| crystal | symmetry | system | measured | method | remark | result |
|---|---|---|---|---|---|---|
| BaPt | P63/mmc | - | - | r2SCAN | - | ΔE_f -0.90 eV/atom |
| AgCu2TaSe4 | P-42m | - | - | r2SCAN+rVV10 | - | theoretical band gap E_g 1.68 eV |
| Ag2HgGeSeS3 | Cm | vacancy on the S sublattice, at (0.37, 0.28, 0.25) on the 4b Wyckoff position | - | r2SCAN with HSE06 band edges | further charges may be stable | emission linewidth at 300 K for hole capture by the +1 charge state 0.37 eV |
| SrAg4Sn2 | P42/mnm | - | - | r2SCAN | - | Ag–Sn nearest-neighbor distance 2.83 Å; Sr–Sn nearest-neighbor distance 3.37 Å |
| amorphous Si0.214B0.243N0.543:H (30 at.% H, ρ = 2.367 g/cm³) | - | - | - | r2SCAN+rVV10 | a learned potential made the glass | high-frequency dielectric constant ε_∞ 3.92; relative permittivity ε_r (static) 7.12 |
| BaGeS2 | Pmc21 | - | - | r2SCAN+rVV10 | - | electron effective mass m_e* along the b direction 0.43 m0; electron effective mass along a 0.52 m0; effective mass of electrons along the crystallographic c axis 0.59 m0 |
| CaMg30MnO32 | P4/mmm | - | - | r2SCAN+U shifted to the HSE06 gap | - | direct absorption onset at α = 1 μm⁻¹ 6.30 eV; theoretical absorption onset relative to the band gap 1.94 eV; direct absorption onset at α = 10 μm⁻¹ 6.83 eV; α_dir(589 nm) 0.00 per μm; maximum theoretical PV efficiency for a 0.5-micrometer-thick absorber (direct absorption only) 0.0 % |
| Li2CeSbSe4 | I-4m2 | - | - | r2SCAN | - | D(E_F) with spin-orbit interaction 0.33 per eV per atom |
| C4H11BBrF4N | P21/m | - | - | r2SCAN+rVV10 | - | rigidity modulus 8.6 GPa; Young's modulus (Y) 22.2 GPa; Poisson coefficient 0.28; mass per unit volume 2.02 g/cm3; hydrostatic bulk modulus 17.0 GPa; elastic anisotropy index Aᵁ 0.35 |
| ZrNbPd12Sb2 | I4/mmm | - | - | PET-MAD-S 1.6 (machine-learned potential) | - | S-wave velocity of the polycrystalline material 2.140 km/s; θ_D from the mean sound velocity 283.6 K |
| KAgCoBr4 | I-4 | - | - | r2SCAN+U+rVV10 | - | electron density-of-states effective mass 19 m0; effective density of states for electrons at T = 300 K 2.1e+21 cm^-3; ΔE to next CB (same spin) 0.00 eV; energy offset to the CBM of the other spin channel 0.80 eV; hole effective mass m_p* 2.8 m0; m_dh* 2.0 m0 |
| La2NCl3(010) slab | Ibam | Cl termination above La, from the bulk band edges | - | HSE06 | - | surface IP 6.94 eV |
| NaZnTeH | R-3m | - | - | PET-OMat-S+D3(BJ) (machine-learned potential) | - | G_H 16.88 GPa; VRH-averaged elastic modulus E 42.37 GPa; second-order elastic constant C11 63.46 GPa; second-order elastic constant C12 21.02 GPa; second-order elastic constant C13 17.34 GPa; second-order elastic constant C33 34.37 GPa |
| double hexagonal close-packed FeH | - | - | - | r2SCAN | - | real relative permittivity (n² − k²) at 633 nm 0.23; optical dielectric constant (imaginary part, 633 nm) 18 |
| Fd-3m LaMg2(110)/I4/mmm Bi2O2Te(103) stack | - | - | - | r2SCAN+rVV10 | - | minimum interfacial distance 2.00 Å |
| alpha-B6O | - | - | volume 7.34 Å³/atom (diffraction) | r2SCAN | - | volume per atom 7.3 Å³ per atom |